Within PBEsol+DMFT, Ca2CuF8 [C2/m] (+3% biaxial strain in (010), no Poisson relaxation) is found to have a Sommerfeld coefficient of 47.42 mJ/(mol K²).
CrCo3 [I4/mmm] (+1% biaxial strain in the (001) plane) was studied in PBEsol+DMFT, where its Sommerfeld coefficient equals 28.596 mJ/(mol K²).
Within PBEsol+DMFT, Ta2MoVC4 [Pmm2] is found to have a Sommerfeld coefficient of 15.704 mJ/(mol K²).
Within PBEsol+DMFT, Ca2Ni3 [P-3m1] is found to have a Sommerfeld coefficient of 15.900 mJ/(mol K²).
Within PBEsol+DMFT, the (10-10) surface of NiAuIn2 [P-3m1] (slab thickness = 3.6 Å) is found to have a Sommerfeld coefficient of 6.816 mJ/(mol K²).
Zr2Fe [I4/mmm] was studied in PBEsol+DMFT, where its Sommerfeld coefficient equals 17.427 mJ/(mol K²).
Ta2Mo3Ni [R-3m] was studied in PBEsol+DMFT, where its Sommerfeld coefficient equals 21.690 mJ/(mol K²).
Within PBEsol+DMFT, NiSi [Pmmn] is found to have a Sommerfeld coefficient of 1.330 mJ/(mol K²). As measured, NiSi (Pnma) has a Sommerfeld coefficient of 1.73 mJ/(mol K²).
A (0001) slab of RhPd (approximately 9 Å in thickness, {0001}-oriented with respect to the parent hexagonal axes) was studied in PBEsol+DMFT, where its Sommerfeld coefficient equals 7.674 mJ/(mol K²).
Within PBEsol+DMFT, the (1 1 0) surface of YRhSb [F-43m] (slab thickness = 4.6 Å) is found to have a Sommerfeld coefficient of 4.731 mJ/(mol K²).
Within PBEsol+DMFT, Pd6Te3Se [R3] is found to have a Sommerfeld coefficient of 8.10 mJ/(mol K²).
Mn2C [Pnnm] was studied in PBEsol+DMFT, where its Sommerfeld coefficient equals 21.891 mJ/(mol K²).